crystal	space group	system	method	remark	result	measured
K2LiAlH6	R-3m	H vacancy, site 18h at 0.14 0.86 0.46, in equilibrium with the phases into which the crystal would decompose	r2SCAN with HSE06 band edges	-	defect formation energy with EF halfway between the VBM and CBM 0.31 eV	-
Rh2KAs2(101) slab	I4/mmm	11.4 Å thick layer	HSE06	doubtful: it includes the strain energy of another functional's geometry	γ_surf 0.88 J/m^2	-
Al2Ni6Zr3(211) slab	Im-3m	NSP calculation	r2SCAN	-	γ_surf 2.30 J/m^2	-
amorphous alumina covered by largely disordered VY, with 4.5 O/nm² at the interface	-	-	r2SCAN with HSE06 band edges	a learned potential made the glass; doubtful	ΦBp 5.224 eV	-
CdB2H8	P4_2nm	holes	r2SCAN + SOC	-	S (300 K, doping 1e+18 cm⁻³) 662 μV K⁻¹; S (300 K, doping 1e+19 cm⁻³) 465 μV K⁻¹; S (300 K, doping 1e+20 cm⁻³) 278 μV K⁻¹; S (300 K, doping 1e+21 cm⁻³) 141 μV K⁻¹	-
TiSc3	P6_3/mmc	-	r2SCAN	-	atomic volume 22.9 Å3/atom	-
MnNiBi2O6	R3	-	r2SCAN+U	-	Curie point 149 K; magnetic ordering temperature in the mean-field approximation 221 K; paramagnetic Curie temperature θp 204 K; width of the magnon spectrum 102 meV; spin-wave stiffness 87 meV Å²; exchange stiffness 1.5 pJ/m	MnNiBi2O6 (C2): Curie-Weiss temperature = 140 K (roughly, from the magnetic susceptibility, on a polycrystal); MnNiBi2O6 (distorted double perovskite): Curie temperature = 140 K (synthesised at 6 GPa)
BaMg5Tl2	Immm	-	r2SCAN	-	magnetic moment 0.00 μB per atom	-